compound & space group & case & theory & volume [Å³ per atom] & observed \\
\hline
Cu$_{7}$O$_{3}$ & P2/m & - & DFT-r2SCAN & 11.1 & - \\
Nb5Mo3 & P4/mmm & at 4.5 GPa & PET-OMat-S (machine-learned potential) & 16.9 & - \\
GaLa$_{3}$O$_{6}$ & Cmc2$_{1}$ & - & DFT-HSE06 & 15.7 & - \\
BaTe$_{2}$ & C2/m & - & r2SCAN+rVV10 & 40.0 & - \\
AgFe(SeO3)2 & Pna21 & - & r2SCAN+U & 14.1 & volume 13.95 Å³/atom (diffraction) \\
N$_{3}$NbTi$_{2}$ & Immm & -3% (010) biaxial strain & DFT-PBEsol & 9.2 & - \\
VCo3 & Pm-3m & +1% biaxial strain in the (111) plane & DFT-r2SCAN & 10.7 & unstrained VCo3 (P6/mmm): volume 11.21 Å³/atom (diffraction) \\
ordered TlLiSe$_{0.5}$Te$_{0.5}$ & P4mm & - & DFT-r2SCAN & 26.4 & - \\
ScS0.733P0.267 & Fm-3m & random alloy & DFT-r2SCAN & 18.0 & - \\
GaInMgO$_{4}$ & R3m & - & PET-OMAD-S+D3(BJ) (machine-learned potential) & 11.5 & - \\
CSi$_{2}$Sn$_{5}$ & P3m1 & at 2 GPa & PET-OMAD-S (machine-learned potential) & 24.8 & - \\
TiPt8 & I4/mmm & -0.5% uniaxial strain along [001] & DFT-r2SCAN & 15.2 & unstrained TiPt8 (I4/mmm): volume 14.96 Å³/atom (diffraction) \\
AlCuPt$_{2}$ & P4/mmm & - & DFT-PBEsol & 13.6 & - \\
Ag2AlBiO4 & P2/m & - & optB86b-vdW & 14.3 & - \\
F$_{6}$NbZn & P312 & - & DFT-r2SCAN & 13.0 & - \\
BMg$_{3}$N$_{3}$ & P6$_{3}$/mmc & -1.5% (0001) biaxial strain & PET-MAD-S 1.6 (machine-learned potential) & 12.1 & unstrained BMg3N3 (P63/mmc): volume 12.46 Å³/atom (diffraction) \\
AlTiY$_{2}$ & Fm$\bar{3}$m & - & DFT-r2SCAN & 24.8 & - \\
As$_{6}$B$_{7}$N & I$\bar{4}$m2 & - & DFT-r2SCAN & 12.5 & - \\
Mg2Cd2STe3 & Cm & at 1.5 GPa & DFT-HSE06 & 30.5 & - \\
ordered Ba$_{0.5}$Ca$_{1.5}$SnSb$_{2}$ & C2 & at 4 GPa & DFT-r2SCAN & 28.9 & - \\
Cu$_{2}$LaSi$_{3}$ & P6/mmm & - & MACE-MPA-0 (machine-learned potential) & 16.8 & - \\
Ag$_{9}$Cu & C2/m & -1% axial strain in the [001] direction & DFT-r2SCAN & 16.7 & - \\
O$_{7}$Pu$_{2}$Si$_{2}$ & C2/m & - & r2SCAN+U & 14.1 & - \\
Ti4GeN2 & Cmcm & - & DFT-r2SCAN & 12.3 & - \\